With DFT-PBEsol, we obtain for rhombohedral aluminum fluoride (at 2.5 GPa) a lowest optical phonon frequency at Γ (imaginary shown as negative) of 151.5 cm^-1, an average κ_L at 300 K of 19.96 W/(m K), a κ_lat ⊥ c at 300 K of 16.89 W/(m K), a lattice thermal conductivity κ_L along c at 300 K of 26.10 W/(m K) and an isotropic average of the lattice thermal conductivity tensor at 300 K in the absence of isotopic disorder of 19.96 W/(m K). As measured, AlF3 (phase not stated) has a thermal conductivity of 0.31 W/(m K) (cross-plane, 0.194-0.544 um film on sapphire).
Calculations on the Si_P defect in ordered Ta0.5Nb0.5As0.5P0.5 (space group Imm2, orthorhombic) (20% Si-doped) with DFT-PBEsol yield a lattice parameter a of 3.385 angstrom, a b-axis lattice constant of 3.388 angstrom, a unit cell dimension c of 11.45 angstrom, an avg. dopant–NN distance (6 neighbors) of 2.575 angstrom and a lattice volume change on a per-atom basis of 0.635 %.
Calculations on Li4NiFeO6 (space group C2) with r2SCAN+U yield a mean atomic volume of 8.0 Å³/atom.
With DFT (LDA), we obtain for lithium fluoride (space group Fm-3m, cubic) a Poisson's ratio (Hill) of 0.211, a polycrystalline longitudinal sound velocity of 7.689 km/s, an aggregate shear-wave velocity V_S of 4.653 km/s and a θ_D^el of 783.0 K. In the lab, it shows a Poisson's ratio of 0.216 (isotropic average of measured elastic constants), a longitudinal speed of sound of 7.16 km/s, a transverse speed of sound of 4.308 km/s (rock salt, 298 K, adiabatic, Hill average from single-crystal constants, ultrasonic pulse) and a Debye temperature of 730 K.
Calculations on zinc-blende beryllium selenide (space group F-43m, cubic) (at 3 GPa) with GW (G0W0 from PBE) yield a calculated minimum direct band gap of 6.056 eV. When BeSe (zincblende, F-43m) at ambient pressure is measured, the smallest direct gap is 5.5 eV (direct gap at zone centre).
Calculations on zinc-blende ZnSe (space group F-43m) (at 1 GPa) with HSE06@PBE yield a calculated minimum direct band gap of 2.465 eV. As measured, ZnSe (cubic, F-43m) at ambient pressure has a band gap of 2.67 eV (300 K).
With DFT-PBEsol, we obtain for Li3Sc(BO3)2 (space group P-1, triclinic) a mean atomic volume of 9.3 Å³/atom. As measured, Li3Sc(BO3)2 (P21/c) has a volume of 9.69 Å³/atom (293 K, diffraction).
With GLLB-SC, we obtain for cristobalite-like boron phosphate (remark: doubtful) a directionally averaged hole effective mass (harmonic mean) of 2.827 m_0.
With DFT-r2SCAN, we obtain for RbYCdSe3 (space group Cmcm) a total magnetic moment per atom of 0.00 μB/atom.
Calculations on BaMg5Sb4 (space group Pmmn, orthorhombic) with DFT-r2SCAN yield a total magnetic moment per atom of 0.00 μB/atom.
With isotropic Eliashberg theory in PBEsol, we obtain for LuAgBi2 (space group P4/nmm, tetragonal) a superconducting critical temperature T_c from the isotropic Eliashberg equations of 0.0 K.
Calculations on Ca2Pt (space group Pnma) with DFT-r2SCAN yield a flat-surface solar absorptance of 43 %, a Q_LSP (−ε′/ε″) at 633 nm of 0.76, a reflectance at 633 nm of 65 % and a visible light transmittance of a film 10 nm thick of 45 %.
Calculations on LiTcNF5 (space group P-1, triclinic) with DFT-r2SCAN yield a largest atom-resolved magnetic moment of 1.47 Bohr magnetons, a magnetization of 0.00 T and a ferromagnetic stabilization energy relative to the lowest competing magnetic order of -33.8 meV per magnetic atom.
Calculations on cubic SrVO3 (space group Pm-3m) (spins ferromagnetic) with DFT-r2SCAN (remark: doubtful) yield a maximum atom-resolved spin moment of 1.021 Bohr magnetons.
With r2SCAN+U, we obtain for MnTcO3 (space group R3c) a largest atom-resolved magnetic moment of 4.11 Bohr magnetons, a magnetization of 0.00 T and a ferromagnetic stabilization energy relative to the lowest competing magnetic order of -166 meV per magnetic atom.
With DFT-r2SCAN, we obtain for LuAP (space group R3c, rhombohedral) a density of 8.30 g/cc, an energy relative to competing phases of 60 meV per atom and a cohesion energy of 6.85 eV per atom. Measurements on LuAlO3 (perovskite, Pnma) find a density of 8.34 g/cm³ (single crystal).
With DFT-r2SCAN, we obtain for double perovskite barium manganese tungstate a density of 7.32 g/cc, an energy relative to competing phases of -53 meV per atom and a cohesion energy of 6.03 eV per atom.
Calculations on Cs2SnH2F4 (space group C2/m, monoclinic) with r2SCAN+rVV10 yield a density of 4.64 g/cc, an energy relative to competing phases of 31 meV per atom and a cohesion energy of 3.63 eV per atom.
Calculations on Pb2LuNbO6 (space group R3, rhombohedral) with DFT-HSE06 yield a calculated E_g (direct) of 4.01 eV.
Calculations on MgNiO2 (space group C2/m) (transition: Curie) with r2SCAN fit to orders yield a θ_CW (fit to energies of magnetic configurations) of -248 K.
Calculations on the F_O defect in sodium niobate (space group R3c, rhombohedral) (1 out of 18) with r2SCAN+D3(BJ)-ATM (remark: doubtful: it includes the strain energy of another functional's geometry) yield a substitution energy E_sub of -0.61 eV.
With PET-OMAD-S (machine-learned potential), we obtain for RuCoNiAl3 (space group P4mm, tetragonal) a bulk elastic modulus of 178 GPa.
With DFT-HSE06, we obtain for Ra2ScNbO6 (space group R-3m, rhombohedral) a calculated E_g (direct) of 4.09 eV.
Calculations on Mg3InAs3 (space group C2221) with G0W0 with spin-orbit coupling yield a calculated band-gap energy of 1.47 eV.
Calculations on calcite calcium carbonate (space group R-3c, rhombohedral) (at 10 GPa) with DFT-PBEsol yield a directionally averaged hole effective mass (harmonic mean) of 2.241 m_0.
Calculations on AgAl3 (space group P-6m2, hexagonal) with DFT-r2SCAN yield an electronic DOS in a window of about ±0.2 eV centered on the Fermi energy of 0.312 states/eV per atom and an average Fermi velocity of 10.80 10⁵ m/s.
With r2SCAN+U, we obtain for FeVO3 (space group Cmcm, orthorhombic) a mean atomic volume of 14.4 Å³/atom.
With DFT-HSE06, we obtain for rubidium germanium chloride (space group Pm-3m, cubic) a calculated E_g (direct) of 1.12 eV. When RbGeCl3 (P21/m) is measured, the optical gap is 3.9 eV (powder, UV-visible absorption edge).
Calculations on NaMo2O6 (space group Fm-3m, cubic) with DFT-r2SCAN yield an optical transmission window width above the lowest-energy plasmon of 0.97 eV, a bandwidth of hyperbolic dispersion of 0.00 eV, a CIELAB chroma C*_ab of 32, a CIELAB lightness of 37, an a* value of -2 and a CIE b* of -32.
With r2SCAN+rVV10, we obtain for Y2CoBr2 (space group P21/m, monoclinic) a density of 4.85 g/cc, an energy relative to competing phases of 75 meV per atom, a cohesion energy of 4.51 eV per atom and a density of states at the Fermi level of 0.24 per eV per atom.
With DFT-PBEsol, we obtain for YAg2Sn (space group Fm-3m, cubic) an electronic DOS in a window of about ±0.2 eV centered on the Fermi energy of 0.331 states/eV per atom, an average Fermi velocity of 8.290 10⁵ m/s, a Voigt–Reuss–Hill shear modulus of 18.70 GPa, a Hill Young's modulus E_H of 52.32 GPa, an elastic constant C11 of 92.96 GPa and an elastic constant C12 of 83.19 GPa.
With r2SCAN+U, we obtain for K2NiO3 (space group Cmcm) a density of 2.90 g/cc and an energy relative to competing phases of 104 meV per atom.